Task: estimate the PBEsol+SOC result for U3O8 (No. 65) ((010) plane strained biaxially by +0.75%) (remark: doubtful).
Answer: computed band gap 0.00 eV
As measured, U3O8 (Amm2) has a band gap of 1.89 eV (film, UV-vis spectroscopy).

Task: estimate the r2SCAN+rVV10 result for KAg2Cl3 (Cmcm).
Answer: mean Bader basin volume (K) 21.4 Å³, mean Bader basin volume (Ag) 22.9 Å³ and mean Bader basin volume (Cl) 30.7 Å³

Q: What does r²SCAN give for CrNi9In2 (No. 123)?
A: The electrons per atom (filled shells, Cr 3d) is 5.1, the band centre from the Fermi level (filled shells, Cr 3d) is -2.54 eV, the electrons per atom (filled shells, Ni 3d) is 8.9, the band centre from the Fermi level (filled shells, Ni 3d) is -1.87 eV, the electrons per atom (filled shells, In 5s) is 1.3 and the band centre from the Fermi level (filled shells, In 5s) is -6.76 eV.

Q: What does r²SCAN give for HfPt6Sb (No. 123)?
A: The states at the Fermi level per eV per atom of its element (Hf 5d) is 0.31, the states at the Fermi level per eV per atom of its element (Pt 5d) is 0.32, the states at the Fermi level per eV per atom of its element (Sb 5s) is 0.031 and the states at the Fermi level per eV per atom of its element (Sb 5p) is 0.85.